{"compound": "AlB2-type B₂Cr", "measured": "ordered moment = 0.5 μB (for Cr, in a cycloidal order, by neutron scattering, on a very thin sample)", "method": "r²SCAN", "max. atomic-sphere spin moment ms [Bohr magnetons]": 1.91}
{"compound": "Fe₂MgO₅", "space_group": "Cmcm, no. 63", "method": "r²SCAN+U", "max. atomic-sphere spin moment ms [Bohr magnetons]": 3.26, "stabilization energy of the best altermagnetic state over the best competing magnetic state [meV per magnetic atom]": -94}
{"compound": "GaTi₆V", "space_group": "Amm2, no. 38", "method": "r²SCAN", "max. atomic-sphere spin moment ms [Bohr magnetons]": 2.09}
{"compound": "CuFeSn₄Sr₂", "space_group": "Amm2, no. 38", "method": "r²SCAN", "max. atomic-sphere spin moment ms [Bohr magnetons]": 2.78}
{"compound": "AgCmTe2", "space_group": "P-421m", "method": "r²SCAN+rVV10", "max. atomic-sphere spin moment ms [Bohr magnetons]": 6.80, "stabilization energy of the best altermagnetic state over the best competing magnetic state [meV per magnetic atom]": -5.6}
{"compound": "Cu₄FePd₇", "space_group": "P-3m1, no. 164", "method": "r²SCAN", "max. atomic-sphere spin moment ms [Bohr magnetons]": 3.50}
{"compound": "CoInNbNi", "space_group": "F-43m, no. 216", "method": "r²SCAN", "max. atomic-sphere spin moment ms [Bohr magnetons]": 1.58}
{"compound": "Rh2PdPt3", "space_group": "P4/mmm", "method": "r²SCAN", "max. atomic-sphere spin moment ms [Bohr magnetons]": 0.72}
{"compound": "LiMnPaS₄", "space_group": "Imma, no. 74", "method": "r²SCAN", "max. atomic-sphere spin moment ms [Bohr magnetons]": 4.30, "stabilization energy of the best altermagnetic state over the best competing magnetic state [meV per magnetic atom]": -9.0}
{"compound": "F₄Mo", "space_group": "Fmmm, no. 69", "method": "r²SCAN+U+rVV10", "max. atomic-sphere spin moment ms [Bohr magnetons]": 1.03}
{"compound": "Co₃Ir₃Mo₂", "space_group": "Pm, no. 6", "method": "r²SCAN", "max. atomic-sphere spin moment ms [Bohr magnetons]": 1.57}
{"compound": "Nb2FePt9", "space_group": "P4/mmm", "method": "r²SCAN", "max. atomic-sphere spin moment ms [Bohr magnetons]": 3.46}